Ag$_4$Cu (space group I4/mmm) | r2SCAN | energy above the convex hull 52 meV/atom | cohesive energy (E$_{coh}$) 3.02 eV atom⁻¹ | density of states at the Fermi level 0.26 per eV per atom | unenhanced Sommerfeld coefficient γ 3.10 mJ/(mol K²) | D$_{calc}$ 10.19 g cm⁻³
amorphous Hf39Al36Ti25 oxide | r2SCAN+rVV10 (remark: a learned potential made the glass) | vibrational entropy (300 K) 2.04 k_B per atom | ZPE 77.3 meV/atom
Au$_2$Mg$_4$Pt (space group R$\bar{3}$m) | r2SCAN | energy above the convex hull 2 meV/atom | cohesive energy (E$_{coh}$) 3.43 eV atom⁻¹ | density of states at the Fermi level 0.30 per eV per atom | unenhanced Sommerfeld coefficient γ 4.90 mJ/(mol K²) | D$_{calc}$ 8.80 g cm⁻³ | ΔE$_f$ with SOC -0.665 eV atom⁻¹
Mn3Cr2Si3O12 (space group Ia-3d) | r2SCAN+U | vib. entropy (50 K) 14 J/(mol K) | vib. entropy (100 K) 64 J/(mol K) | vib. entropy (200 K) 196 J/(mol K) | vib. entropy (298 K) 316 J/(mol K) | vib. entropy (600 K) 596 J/(mol K) | vib. entropy (1000 K) 832 J/(mol K)
C$_2$Mn$_2$Sr (space group I4/mmm) | PBEsol+DMFT | γ 26.070 mJ/(mol K²)
BiS$_2$V (space group P$\bar{1}$) | r2SCAN | energy above the convex hull 53 meV/atom | cohesive energy (E$_{coh}$) 4.04 eV atom⁻¹ | density of states at the Fermi level 0.27 per eV per atom | unenhanced Sommerfeld coefficient γ 2.56 mJ/(mol K²) | D$_{calc}$ 6.17 g cm⁻³ | ΔE$_f$ with SOC -0.809 eV atom⁻¹
CoMnTe2 (space group P-4m2) | r2SCAN+rVV10 | energy above the convex hull 117 meV/atom | cohesive energy (E$_{coh}$) 3.60 eV atom⁻¹ | density of states at the Fermi level 0.34 per eV per atom | unenhanced Sommerfeld coefficient γ 3.24 mJ/(mol K²) | D$_{calc}$ 6.04 g cm⁻³ | ΔE$_f$ with SOC -0.233 eV atom⁻¹
HfSiO4 (space group I41/amd) | PBEsol | mean linear thermal expansivity at room temperature 2.752 10⁻⁶/K | overall Grueneisen parameter (T = 300 K) 0.737 | constant-pressure heat capacity (Cp) at room temperature 100.98 J/(mol K) | 298.15 K entropy 91.20 J/(mol K) [measured: linear thermal expansion coefficient 3.6 10⁻⁶/K (298 to 1573 K, XRD)]
Al$_4$Ni$_5$Si (space group P4/mmm) | PBEsol+DMFT | γ 8.66 mJ/(mol K²)
Al$_2$C$_3$Mo$_5$ (space group R$\bar{3}$m) | PBEsol+DMFT | γ 17.06 mJ/(mol K²)
Ge$_3$La$_5$ (space group P6$_3$/mcm) | r2SCAN | energy above the convex hull 39 meV/atom | cohesive energy (E$_{coh}$) 4.72 eV atom⁻¹ | density of states at the Fermi level 0.68 per eV per atom | unenhanced Sommerfeld coefficient γ 12.72 mJ/(mol K²) | D$_{calc}$ 6.17 g cm⁻³
cadmium sulphate (CdSO4) (space group Cmcm) | r2SCAN | lowest q = 0 optical phonon frequency ν$_{opt}$ (minus sign if imaginary) 41.61 1/cm | mean linear thermal expansivity at room temperature 5.843 10⁻⁶/K | overall Grueneisen parameter (T = 300 K) 0.480 | constant-pressure heat capacity (Cp) at room temperature 100.74 J/(mol K) | 298.15 K entropy 122.16 J/(mol K) [measured: CdSO4 (orthorhombic, Pmn21): standard entropy 123 J/(mol K) (298 K); CdSO4 (α): heat capacity 99.6 J/(mol K) (298 K)]
Mo$_2$NiRu (space group P4/mmm) | PET-OMAD-S (machine-learned potential) | lowest q = 0 optical phonon frequency ν$_{opt}$ (minus sign if imaginary) 151.6 1/cm | mean linear thermal expansivity at room temperature 6.993 10⁻⁶/K | overall Grueneisen parameter (T = 300 K) 1.855 | constant-pressure heat capacity (Cp) at room temperature 94.72 J/(mol K) | 298.15 K entropy 120.80 J/(mol K)
CuGeS3 (space group P21/m) | PBEsol+DMFT | γ 3.175 mJ/(mol K²)
La2NiZn3Ga4 (space group P-4m2) | r2SCAN | energy above the convex hull 45 meV/atom | cohesive energy (E$_{coh}$) 3.38 eV atom⁻¹ | density of states at the Fermi level 0.43 per eV per atom | unenhanced Sommerfeld coefficient γ 10.2 mJ/(mol K²) | D$_{calc}$ 7.10 g cm⁻³
NiScSi (space group P$\bar{6}$2m) | PBEsol+DMFT | γ 2.673 mJ/(mol K²)
CuSn with Ag substituted for 1 of the 10 Cu atoms and Sb for 2 of the 10 Sn atoms | r2SCAN | ΔV/V on formation from the elements -4.89 % | formation energy relative to the pure elements -0.0208 eV/atom | E$_{hull}$ (compound itself excluded from the hull) 0.021 eV/atom
YNi2In3 (space group P6/mmm) | r2SCAN | energy above the convex hull 142 meV/atom | cohesive energy (E$_{coh}$) 3.73 eV atom⁻¹ | density of states at the Fermi level 0.51 per eV per atom | unenhanced Sommerfeld coefficient γ 7.26 mJ/(mol K²) | D$_{calc}$ 7.83 g cm⁻³
AuGeN$_2$V$_4$ (space group P$\bar{6}$m2) | r2SCAN | energy above the convex hull 77 meV/atom | cohesive energy (E$_{coh}$) 5.22 eV atom⁻¹ | density of states at the Fermi level 0.46 per eV per atom | unenhanced Sommerfeld coefficient γ 8.64 mJ/(mol K²) | D$_{calc}$ 8.58 g cm⁻³ | ΔE$_f$ with SOC -0.779 eV atom⁻¹
FePtRe (space group P3m1) | PBEsol+DMFT (remark: not the ground state) | γ 14.724 mJ/(mol K²)
CoIr$_2$Ru (space group I4/mmm) | PBEsol+DMFT | γ 16.472 mJ/(mol K²)
BCo$_6$Sn$_2$ (space group Fm$\bar{3}$m) | PBEsol+DMFT | γ 36.558 mJ/(mol K²)
Mg6PdAu2 (space group P-3m1) | r2SCAN | energy above the convex hull 62 meV/atom | cohesive energy (E$_{coh}$) 2.82 eV atom⁻¹ | density of states at the Fermi level 0.30 per eV per atom | unenhanced Sommerfeld coefficient γ 6.30 mJ/(mol K²) | D$_{calc}$ 6.55 g cm⁻³ | ΔE$_f$ with SOC -0.469 eV atom⁻¹
GeRhSiY$_2$ (space group C2/m) | r2SCAN | energy above the convex hull 89 meV/atom | cohesive energy (E$_{coh}$) 5.45 eV atom⁻¹ | density of states at the Fermi level 0.41 per eV per atom | unenhanced Sommerfeld coefficient γ 4.80 mJ/(mol K²) | D$_{calc}$ 6.24 g cm⁻³
niobium metal (Nb) (space group Fd$\bar{3}$m) | PBEsol+DMFT | γ 2.458 mJ/(mol K²) [measured: Nb (bcc, Im-3m): Sommerfeld coefficient 7.53 mJ/(mol K²)]
Ga$_5$Mg$_7$ (space group C2/m) | r2SCAN | energy above the convex hull 104 meV/atom | cohesive energy (E$_{coh}$) 2.24 eV atom⁻¹ | density of states at the Fermi level 0.36 per eV per atom | unenhanced Sommerfeld coefficient γ 10.1 mJ/(mol K²) | D$_{calc}$ 3.65 g cm⁻³
B$_3$F$_{12}$Sr (space group P6$_3$/m) | r2SCAN | energy above the convex hull 53 meV/atom | cohesive energy (E$_{coh}$) 5.02 eV atom⁻¹ | density of states at the Fermi level 0.71 per eV per atom | unenhanced Sommerfeld coefficient γ 26.7 mJ/(mol K²) | D$_{calc}$ 2.62 g cm⁻³
Ca$_3$N (space group R$\bar{3}$c) | r2SCAN+rVV10, harmonic | first phonon band gap edge ratio from r2SCAN (upper/lower, 1 when there is no gap) 1 | ZPVE (r²SCAN) 40.5 meV/atom | r2SCAN phonon entropy S$_{ph}$(298 K) 116.8 J/(mol K)
Cu$_5$Ta (space group P4/mmm) | r2SCAN | energy above the convex hull 69 meV/atom | cohesive energy (E$_{coh}$) 4.50 eV atom⁻¹ | density of states at the Fermi level 0.50 per eV per atom | unenhanced Sommerfeld coefficient γ 7.08 mJ/(mol K²) | D$_{calc}$ 10.95 g cm⁻³ | ΔE$_f$ with SOC 0.069 eV atom⁻¹
Ga$_2$O$_8$SbTa (space group Cmmm) | r2SCAN | vib. entropy (50 K) 11 J/(mol K) | vib. entropy (100 K) 46 J/(mol K) | vib. entropy (200 K) 131 J/(mol K) | vib. entropy (298 K) 209 J/(mol K) | vib. entropy (600 K) 385 J/(mol K) | vib. entropy (1000 K) 529 J/(mol K)
MgHfPtGa (space group F-43m) | r2SCAN | energy above the convex hull 116 meV/atom | cohesive energy (E$_{coh}$) 4.86 eV atom⁻¹ | density of states at the Fermi level 0.36 per eV per atom | unenhanced Sommerfeld coefficient γ 3.40 mJ/(mol K²) | D$_{calc}$ 11.24 g cm⁻³ | ΔE$_f$ with SOC -0.703 eV atom⁻¹
MgIr2Zn (space group C2/m) | r2SCAN | energy above the convex hull 92 meV/atom | cohesive energy (E$_{coh}$) 4.61 eV atom⁻¹ | density of states at the Fermi level 0.36 per eV per atom | unenhanced Sommerfeld coefficient γ 3.40 mJ/(mol K²) | D$_{calc}$ 13.61 g cm⁻³ | ΔE$_f$ with SOC -0.250 eV atom⁻¹